Cs$_{2}$NaBiCl$_{6}$ (caesium sodium bismuth chloride) (Fm-3m) by B3LYP => volume 34.5 Å³ per atom; vs experiment: volume = 31.87 Å³/atom (298 K, diffraction)
TiNbN$_{2}$ (Pmma) by SCAN => volume 10.2 Å³ per atom
Ni4Pt2P (P4/mmm) by r2SCAN => volume 12.5 Å³ per atom
ThPa$_{2}$O$_{6}$ (P-3m1) by r2SCAN => volume 13.9 Å³ per atom
orthorhombic strontium titanium molybdenum oxide Sr3TiMoO7 (Imm2) by r²SCAN+U => volume 13.3 Å³ per atom
AgRhF6 (P-1) by r2SCAN => volume 13.4 Å³ per atom
Y6AgIn5 (Cmmm), -0.8% uniaxial strain along [001] by PBEsol => volume 25.1 Å³ per atom
CuNiO2 (Pmmm) by HSE06 (remark: doubtful: it relaxed to a cell whose proportions differ from the given one's by over 8%) => volume 9.4 Å³ per atom
YCuSnTe$_{2}$Se (Cmcm) by r²SCAN+rVV10 => volume 26.1 Å³ per atom
Sc7Fe2Te2 (Imm2) by r2SCAN => volume 21.9 Å³ per atom
SnBF$_{4}$ (P2$_{1}$/c) by r2SCAN => volume 13.3 Å³ per atom
Rh$_{2}$PdGa (I4/mmm) by PBEsol => volume 13.8 Å³ per atom
wurtzite-kesterite Ag$_{2}$ZnSiS$_{4}$ by r2SCAN => volume 20.8 Å³ per atom
TiSiC$_{2}$ (R3m), at 1.5 GPa by PBEsol => volume 11.5 Å³ per atom
ZrTi$_{2}$O (Imma) by PBEsol (remark: doubtful: the cells may differ in a second way, such as a distortion that only some of them made, so their differences needn't come from the stated change) => volume 14.5 Å³ per atom; vs experiment: ZrTi2O (Cmmm): volume = 15.04 Å³/atom (diffraction)
Ga$_{2}$AlAsS$_{3}$ (Cm) by r2SCAN => volume 22.5 Å³ per atom
RuSn$_{2}$ (I4/mcm), +0.8% biaxial strain in the (100) plane by HSE06 => volume 19.5 Å³ per atom; vs experiment: unstrained RuSn2 (I4/mcm): volume = 19.37 Å³/atom (diffraction)
Ag2Cu (I4/mmm) by HISS => volume 15.9 Å³ per atom
C$_{7}$H$_{15}$NO$_{3}$ (P2$_{1}$) by r²SCAN+rVV10 => volume 7.5 Å³ per atom
Ba$_{2}$PdPtIn$_{4}$ (Amm2) by r2SCAN => volume 27.2 Å³ per atom
CuMoO4 (Cmcm), +2.4% uniaxial strain along [100] by PBEsol => volume 12.7 Å³ per atom; vs experiment: unstrained CuMoO4 (P-1): volume = 12.68 Å³/atom (diffraction)
fcc elemental chromium by r²SCAN+rVV10 => volume 11.5 Å³ per atom; vs experiment: volume = 12.46 Å³/atom (diffraction)
Mg$_{2}$PN$_{3}$ (Cmc2$_{1}$), -2% biaxial strain in the (100) plane by PBEsol => volume 10.5 Å³ per atom; vs experiment: unstrained Mg2PN3 (Cmc21): volume = 10.87 Å³/atom (diffraction)
LaNi$_{5}$As$_{2}$ (Immm) by r2SCAN => volume 14.6 Å³ per atom
Ca$_{8}$In$_{2}$Bi (C2/m) by r2SCAN => volume 34.0 Å³ per atom
Pt3Al (Pm-3m), +2% biaxial strain in the (111) plane by MEAM (force field) => volume 14.8 Å³ per atom
Sc$_{4}$BSe$_{3}$ (R-3m) by r2SCAN => volume 19.2 Å³ per atom
SnPbGe$_{2}$ (Pmc2$_{1}$), +1.6% biaxial strain in the (001) plane by PET-OMAD-S (machine-learned potential) => volume 30.8 Å³ per atom
Cs2HgBr (Cmcm) by r²SCAN+rVV10 => volume 48.1 Å³ per atom
SrCaNb$_{2}$O$_{6}$ (P4/mmm), 1 + 1 superlattice by PBEsol => volume 12.8 Å³ per atom
Ag$_{2}$PbNpCl$_{8}$ (P-1) by r²SCAN+U => volume 29.2 Å³ per atom
BaSrMg$_{2}$Si$_{2}$ (P4mm) by PBEsol => volume 26.3 Å³ per atom